DFT results

[r2SCAN+U] Fe₄O₁₁Sr₄ in Cmmm, at T = 300 K: κph = 3.5 W/mK, kL (no isotope scattering) = 3.5 W/mK, phonon thermal conductivity κph in grains of size 100 nm = 2.8 W/mK, thermal diffusivity of the lattice = 1.3 mm²/s, CV per unit volume = 2.78 MJ/(m³ K), anharmonic linewidth/frequency (heat-capacity-weighted, %) = 3.0
[r2SCAN+U] ZnMn2O4 in I41/amd, at 300 K: lattice thermal conductivity along the a axis = 22 W/mK, κph ∥ b = 22 W/mK, lattice thermal conductivity κl in the c direction = 12 W/mK
[r²SCAN] CaGe(BO3)2 in R-3, at 300 K: lattice thermal conductivity along the a axis = 15 W/mK, κph ∥ b = 15 W/mK, lattice thermal conductivity κl in the c direction = 8.3 W/mK
[r²SCAN] CeMo6S8 in R-3, at 600 K (remark: metallic, and in good metals electrons carry most of the heat; the lattice part leaves out scattering by electrons, so may be too high): κph = 1.7 W/mK, kL (no isotope scattering) = 1.7 W/mK, phonon thermal conductivity κph in grains of size 100 nm = 1.4 W/mK, thermal diffusivity of the lattice = 0.80 mm²/s, CV per unit volume = 2.16 MJ/(m³ K), anharmonic linewidth/frequency (heat-capacity-weighted, %) = 2.5
[r2SCAN+U] CsF₅NiPd in Imma, at T = 300 K: κph = 1.1 W/mK, kL (no isotope scattering) = 1.1 W/mK, phonon thermal conductivity κph in grains of size 100 nm = 1.0 W/mK, thermal diffusivity of the lattice = 0.48 mm²/s, CV per unit volume = 2.23 MJ/(m³ K), anharmonic linewidth/frequency (heat-capacity-weighted, %) = 8.0
[r²SCAN] InPS₄ in I-4, at T = 300 K: lattice thermal conductivity along the a axis = 3.5 W/mK, κph ∥ b = 3.5 W/mK, lattice thermal conductivity κl in the c direction = 4.5 W/mK
[r2SCAN+U] O₃SiV in C2/c, at T = 300 K: lattice thermal conductivity along the a axis = 18 W/mK, κph ∥ b = 17 W/mK, lattice thermal conductivity κl in the c direction = 24 W/mK
[r²SCAN] CaCrO₄ in I4₁/a, at T = 300 K: lattice thermal conductivity along the a axis = 3.8 W/mK, κph ∥ b = 3.8 W/mK, lattice thermal conductivity κl in the c direction = 2.7 W/mK
[r2SCAN+rVV10] KS₂Sb in C2/c, at T = 300 K: lattice thermal conductivity along the a axis = 1.9 W/mK, κph ∥ b = 1.3 W/mK, lattice thermal conductivity κl in the c direction = 2.3 W/mK [expt.: thermal conductivity = 1.58 W/(m K) (300 K)]
[r²SCAN] ordered Mg₀.₅Hg₀.₅S in Pna2₁, at T = 300 K: lattice thermal conductivity along the a axis = 0.92 W/mK, κph ∥ b = 1.0 W/mK, lattice thermal conductivity κl in the c direction = 0.98 W/mK
[r2SCAN+rVV10] Ba₆S₁₄Zn₆Zr in I4/mcm, at T = 600 K: κph = 0.73 W/mK, kL (no isotope scattering) = 0.73 W/mK, phonon thermal conductivity κph in grains of size 100 nm = 0.66 W/mK, thermal diffusivity of the lattice = 0.43 mm²/s, CV per unit volume = 1.68 MJ/(m³ K), anharmonic linewidth/frequency (heat-capacity-weighted, %) = 7.4
[r2SCAN+rVV10] FPS₂ in Pnna, at T = 300 K: lattice thermal conductivity along the a axis = 5.3 W/mK
[r²SCAN] Be₃K₄O₅ in C2/c, at T = 300 K: lattice thermal conductivity along the a axis = 0.92 W/mK, κph ∥ b = 3.2 W/mK, lattice thermal conductivity κl in the c direction = 1.0 W/mK
[r²SCAN] AsO₈VY₂ in I-4m2, at T = 600 K: lattice thermal conductivity along the a axis = 4.2 W/mK, κph ∥ b = 4.2 W/mK, lattice thermal conductivity κl in the c direction = 5.9 W/mK
[r²SCAN] ordered Hg₀.₅Zn₀.₅S in Pmc2₁, at T = 300 K: lattice thermal conductivity along the a axis = 2.7 W/mK, κph ∥ b = 1.0 W/mK, lattice thermal conductivity κl in the c direction = 1.5 W/mK
[r²SCAN] I₆K₂O₁₈Ti in R-3, at T = 300 K: κph = 1.4 W/mK, kL (no isotope scattering) = 1.4 W/mK, phonon thermal conductivity κph in grains of size 100 nm = 1.2 W/mK, thermal diffusivity of the lattice = 0.66 mm²/s, CV per unit volume = 2.09 MJ/(m³ K), anharmonic linewidth/frequency (heat-capacity-weighted, %) = 3.1
[r²SCAN] HfTiO4 in P-1, at 600 K: κph = 3.0 W/mK, kL (no isotope scattering) = 3.0 W/mK, phonon thermal conductivity κph in grains of size 100 nm = 2.6 W/mK, thermal diffusivity of the lattice = 0.86 mm²/s, CV per unit volume = 3.50 MJ/(m³ K), anharmonic linewidth/frequency (heat-capacity-weighted, %) = 5.0
[r2SCAN+rVV10] GaInMgSe₄ in I-4, at T = 300 K: lattice thermal conductivity along the a axis = 4.3 W/mK, κph ∥ b = 4.3 W/mK, lattice thermal conductivity κl in the c direction = 6.7 W/mK
[r²SCAN] MgO₆Ta₂ in Pbcn, at T = 300 K: κph = 6.7 W/mK, kL (no isotope scattering) = 6.8 W/mK, phonon thermal conductivity κph in grains of size 100 nm = 4.3 W/mK, thermal diffusivity of the lattice = 2.5 mm²/s, CV per unit volume = 2.69 MJ/(m³ K), anharmonic linewidth/frequency (heat-capacity-weighted, %) = 1.4
[r²SCAN] AgBa₄CuO₆ in Cmcm, at T = 600 K: κph = 1.8 W/mK, kL (no isotope scattering) = 1.8 W/mK, phonon thermal conductivity κph in grains of size 100 nm = 1.5 W/mK, thermal diffusivity of the lattice = 0.80 mm²/s, CV per unit volume = 2.26 MJ/(m³ K), anharmonic linewidth/frequency (heat-capacity-weighted, %) = 6.0
[r2SCAN+rVV10] AlSSi in R-3m, at T = 600 K: κph = 13 W/mK, kL (no isotope scattering) = 13 W/mK, phonon thermal conductivity κph in grains of size 100 nm = 8.5 W/mK, thermal diffusivity of the lattice = 6.9 mm²/s, CV per unit volume = 1.84 MJ/(m³ K), anharmonic linewidth/frequency (heat-capacity-weighted, %) = 1.3
[r²SCAN] HoK₃O₇Si₂ in P6₃/mcm, at T = 300 K: κph = 1.5 W/mK, kL (no isotope scattering) = 1.5 W/mK, phonon thermal conductivity κph in grains of size 100 nm = 1.3 W/mK, thermal diffusivity of the lattice = 0.72 mm²/s, CV per unit volume = 2.02 MJ/(m³ K), anharmonic linewidth/frequency (heat-capacity-weighted, %) = 3.7
[r2SCAN+rVV10] Ag₂S₂Se₂SnSr in C2, at T = 300 K: lattice thermal conductivity along the a axis = 0.52 W/mK, κph ∥ b = 0.47 W/mK, lattice thermal conductivity κl in the c direction = 0.70 W/mK
[r2SCAN+rVV10] BaCrCuTe₃ in P2₁/m, at T = 300 K: κph = 1.8 W/mK, kL (no isotope scattering) = 1.8 W/mK, phonon thermal conductivity κph in grains of size 100 nm = 1.3 W/mK, thermal diffusivity of the lattice = 1.3 mm²/s, CV per unit volume = 1.43 MJ/(m³ K), anharmonic linewidth/frequency (heat-capacity-weighted, %) = 2.5